Simulation summary

Compound & Space group & Case & Theory & Resistivity from phonons at 300 K (in the basal plane) [μΩ cm] & Resistivity from phonons at 300 K (along c) [μΩ cm] & Electron-phonon coupling constant λ & Electrons' mean free path at 300 K [nm] & expt. \\
\hline
L12 ScAl3 & Pm-3m & +2.4% biaxial strain in the (111) plane, other dimensions held & DFT (PBEsol) & 8.430 & 8.184 & 0.245 & 17.23 & - \\
gamma TiAl & - & - & r2SCAN meta-GGA & 14.52 & 26.35 & 0.384 & 6.116 & TiAl (phase not stated): resistivity 48.5 μΩ cm (fused sample) \\
AlB2-type YB$_2$ & #191 & - & r2SCAN meta-GGA & 14.20 & 15.71 & 0.415 & 9.717 & resistivity 39 μΩ cm (AlB2 type, single crystal, in the basal plane), resistivity 39 μΩ cm (300 K) \\
hcp Y & P63/mmc & - & DFT (PBEsol) & 71.15 & 32.77 & 0.671 & 2.159 & resistivity 72.5 μΩ cm (in the basal plane, 295 K, handbook value), resistivity 35.5 μΩ cm (α, single crystal, along c, 298 K), electron–phonon coupling constant 0.3 (α) \\
CaGaN & #129 & - & DFT (PBEsol) & 9.378 & 61.12 & 0.259 & 18.62 & - \\
V$_2$AlC MAX phase & - & - & DFT (PBEsol) & 12.56 & 49.04 & 0.266 & 7.965 & resistivity 25 μΩ cm (300 K), resistivity 80 μΩ cm (polycrystal, 295 K, four-probe) \\
CaPd2Si2 & I4/mmm & on the lattice of CaNi2Si2 & DFT (PBEsol) & 22.12 & 14.05 & 0.380 & 7.595 & - \\
fluorite-type CoSi2 & Fm-3m & -3% uniaxial strain along [001] & r2SCAN meta-GGA & 8.731 & 9.543 & 0.390 & 11.01 & unstrained CoSi2 (Fm-3m): resistivity 17.2 μΩ cm (single crystal, 298 K, high residual resistivity from defects); unstrained CoSi2 (fluorite, Fm-3m): resistivity 15 μΩ cm (298 K, approximate) \\